DFT results

hybrid DFT (HSE06) run on rock-salt calcium monosulfide, at 3 GPa finished: theoretical smallest valence-to-conduction band gap at the same k-point = 4.395 eV [experiment: CaS (Fm-3m) at ambient pressure: smallest direct gap = 5.3 eV]
PBEsol, from the optical spectrum run on CaMgTl2 (space group Fm-3m), wavelength: 555, thickness: 10 finished: intraband plasma energy ħω_p = 5.14 eV
EAM (force field) run on TiW (space group Cmmm), +1% biaxial strain in the (001) plane finished: average volume per atom = 17.0 A^3/atom
r2SCAN+rVV10 run on Cs2 Se3 Th1 (space group No. 63) finished: net magnetization = 0.00 μ_B/atom
DFT-PBEsol run on Mo1 N2 V1 (space group No. 44) finished: minimum optical phonon frequency ω_min at the Γ point (imaginary modes negative) = 272.9 cm-1, e-ph coupling constant = 0.358, mean free path le of conduction electrons at room temperature = 7.773 nm
DFT (r2SCAN) run on Ba1 Ge3 Pt1 (space group No. 107) finished: ρ_calc = 8.44 g/cc, energy relative to the most stable decomposition products = -60 meV per atom, cohesive energy (E_coh) = 4.55 eV/atom, DOS at the Fermi level = 0.31 per eV per atom
EAM (force field) run on Al5 Pt1 Ta2 (space group No. 123) (remark: doubtful: it relaxed to a cell whose proportions differ from the given one's by over 8%) finished: minimum optical phonon frequency ω_min at the Γ point (imaginary modes negative) = 54.62 cm-1
PET-MAD-S 1.6 (machine-learned potential) run on galena (lead monosulfide) (space group No. 225), +3% biaxial strain in the (111) plane finished: average volume per atom = 27.5 A^3/atom [experiment: unstrained PbS (Fm-3m): volume = 25.91 Å³/atom (150 K, diffraction)]
r2SCAN+U fit to orders, Monte Carlo run on nickel(II) tellurite (space group No. 62) finished: Néel temperature TN from a fit to the energies of magnetic orderings = 68 K
DFT-PBEsol run on Rb2TlPb3F9 (space group P31m) finished: theoretical smallest direct gap = 4.15 eV, bandgap calculated with spin–orbit coupling (SOC) = 3.71 eV
DFT (r2SCAN) run on O2 Sc2 Se1 (space group No. 164) finished: net magnetization = 0.00 μ_B/atom
DFT-PBEsol run on Ga1 In2 P3 (space group No. 156), lead substituting for indium (site 2 of 2), 1 in 8 finished: energy of substitution = 1.52 eV
DFT (r2SCAN) run on B4 Nb1 Sc1 (space group No. 191) finished: average volume per atom = 9.5 A^3/atom
DFT-PBE run on NaInTe2 (space group I4/mcm) finished: ρ_calc = 5.06 g/cc, cohesive energy (E_coh) = 2.64 eV/atom
DFT-PBEsol run on anti-NiAs-type niobium(III) nitride, +2% biaxial strain in the (0001) plane, other dimensions held finished: minimum optical phonon frequency ω_min at the Γ point (imaginary modes negative) = 153.5 cm-1, e-ph resistivity at room temperature (I ∥ ab) = 18.16 μΩ·cm, c-axis electron-phonon resistivity at room temperature = 14.49 μΩ·cm, e-ph coupling constant = 0.214, mean free path le of conduction electrons at room temperature = 13.08 nm [experiment: unstrained NbN (fcc, Fm-3m): resistivity = 78 μΩ cm; unstrained NbN (phase not stated): resistivity = 60 μΩ cm (300 K, prepared by powder nitridation), electron–phonon coupling constant = 0.95 (femtosecond pump-probe reflectivity)]
DFT (r2SCAN) run on Mg7 Sn2 Te3 (space group No. 160) finished: net magnetization = 0.00 μ_B/atom